First-principles data

DFT-r2SCAN run on Y-Cu-Au-Zn compound YCuAu4Zn2 (space group R-3m) finished: reflectance (450 nm) = 65 %, reflectance (550 nm) = 68 %, reflectance (633 nm) = 78 %, reflectance (650 nm) = 78 %
DFT-r2SCAN run on In-Sn-Bi compound InSn4Bi (space group C2/m) finished: mean Bader basin volume (In) = 24.5 Å³, mean Bader basin volume (Sn) = 28.3 Å³, mean Bader basin volume (Bi) = 32.7 Å³
r2SCAN+rVV10 run on Li(110) on Pd-ended PdCoO2(0001) (delafossite structure) finished: spacing = 1.87 Å
DFT-r2SCAN run on lanthanum nickel rhodium germanide (LaNiRhGe2) (space group P4/nmm) finished: mean Bader basin volume (La) = 20.4 Å³, mean Bader basin volume (Ni) = 14.8 Å³, mean Bader basin volume (Rh) = 18.9 Å³, mean Bader basin volume (Ge) = 17.1 Å³
DFT-HSE06 run on barium strontium iridium oxide (BaSrIrO4) (space group I4mm) finished: sizes of the largest moments within atomic spheres (Ir) = 0.48 μB, sizes of the largest moments within atomic spheres (O) = 0.16 μB
DFT-r2SCAN run on lanthanum palladium sulfide (LaPd3S4) (space group Pm-3n), (211) face, terminated by half a layer of S over Pd finished: outer atoms move out from slab middle (S) = -0.18 Å
r2SCAN+U+rVV10 run on Cl6MnRbSb (space group P312) finished: electrons per atom (filled shells, Rb 4p) = 6.0, band centre from the valence band top (filled shells, Rb 4p) = -9.28 eV, electrons per atom (filled shells, Mn 3d) = 5.2, band centre from the valence band top (filled shells, Mn 3d) = -2.77 eV, electrons per atom (filled shells, Sb 5s) = 2.0, band centre from the valence band top (filled shells, Sb 5s) = -6.91 eV
r2SCAN+rVV10 run on barium magnesium indium arsenide (Ba2MgIn2As4) (space group C2/m) finished: elastic constant (C11) = 67.9 GPa, elastic constant (C12) = 22.7 GPa, elastic constant (C13) = 26.8 GPa, elastic constant (C22) = 110 GPa, elastic constant (C23) = 26.0 GPa, elastic constant (C33) = 91.2 GPa
DFT-r2SCAN run on Yb-Pd-Pb compound YbPdPb (space group P-62m) finished: resistivity times mean free path along worst axis = 21.4 ×10⁻¹⁶ Ω m²
PBEsol+U run on barium iridium oxide (Ba5Ir2O10) (space group C2221) (remark: without LO-TO splitting) finished: highest zone-center phonon frequency = 704 cm-1
DFT-r2SCAN run on Ni-Al compound NiAl (space group R-3) finished: volume = 11.9 Å³/atom; vs expt.: NiAl (Pm-3m): volume 11.96 Å³/atom (diffraction)
DFT-HSE06 run on aluminum tin selenide (Al4SnSe7) (space group Pc) finished: calculated band gap = 3.21 eV
DFT-r2SCAN run on zinc beryllium selenide (ZnBe2Se3) (space group Cc), (010) face, terminated by ZnBeSe over Se, from the bulk band edges finished: surface electron affinity = 2.90 eV
r2SCAN with HSE06 band edges run on lithium tantalum niobium oxide (Li8TaNb7O24) (space group R3), tungsten substituting for tantalum (WTa) (remark: further charges may be stable) finished: zero phonon line (hole capture at charge 0) = 4.21 eV, relaxation energy (hole capture at charge 0) = 0.65 eV, mean phonon energy (hole capture at charge 0) = 65 meV, lower bound on the Huang Rhys factor (hole capture at charge 0) = 10.0, classical barrier to nonradiative capture (hole capture at charge 0) = 4.86 eV, emission peak if radiative (hole capture at charge 0) = 3.56 eV
DFT-r2SCAN run on Sr-Cu-Sn compound SrCuSn3 (space group Cmcm) finished: absorption of a small sphere in water (400 to 700 nm) = 19 μm²/μm³, absorption of a small sphere in water (700 to 1350 nm) = 4.2 μm²/μm³
DFT-r2SCAN run on lanthanum bismuth vanadium oxide (LaBiV2O8) (space group I-4m2) finished: hole Frohlich coupling = 5.13, hole polaron binding = 238 meV, mean longitudinal polar phonon = 43 meV